DFT results

* RhCoNaF6 in #149, fixed AgCoRhF6 cell: rSCAN (remark: doubtful) computed Eg 1.58 eV
* C17H17ClO4 in #2: r2SCAN+rVV10 computed Eg 2.57 eV
* Gd2H2I3Cl in P3m1: r2SCAN+rVV10 computed Eg 2.69 eV
* L10 TiGa in P4/mmm: r2SCAN+rVV10 computed Eg 0.00 eV
* C5H4O4N2 in #4: HSE computed Eg 2.82 eV
* RhBiGeO6 in #163: HSE computed Eg 0.55 eV
* FeIrAl2 in P4/mmm: r²SCAN computed Eg 0.00 eV
* RbThS2F in P21/m: r2SCAN+rVV10 computed Eg 3.38 eV
* ZnHg2BeTe4 in #115: DFT-LDA computed Eg 0.25 eV
* FeLaSrO4 in #107: r2SCAN+U computed Eg 2.62 eV
* CuLuRb2Cl6 in #225: HSE computed Eg 4.49 eV
* BeSe in #10: r2SCANh computed Eg 1.92 eV [measured: BeSe (F-43m): band gap = 4.2 eV]
* SnEuF7 in #4: HSE computed Eg 5.04 eV
* Ce2RaTe3 in #164: HSE computed Eg 0.00 eV
* C6FI2N3O6 in #5: r2SCAN+D4+SOC computed Eg 2.13 eV
* Ge2ZrTiO6 in #6, fixed Ge2HfZrO6 cell: MS1 (remark: doubtful: the cell isn't fully relaxed) computed Eg 2.47 eV
* Na2KSbF6 in #146: HSE computed Eg 5.92 eV
* Ca2BN2Cl in #166: DFT-LDA computed Eg 3.20 eV [measured: Ca2BN2Cl (Pnma): band gap = 3.99 eV (powder, diffuse reflectance)]
* HgMgS2 in #8, (001) biaxial strain, ε = +1%: HSE computed Eg 2.06 eV
* ZrCoRbS3 in #11: HSE computed Eg 1.05 eV
* ZnSn0.125Si0.875As2 in I-42d, random alloy: HSE computed Eg 1.72 eV
* NbYN2 in #62: HSE computed Eg 0.00 eV
* C6H18N4O7S2 in #2: HSE computed Eg 5.44 eV
* (110) In2Sc3Te6 surface in #12, 17.8 Å slab: HSE computed Eg 0.00 eV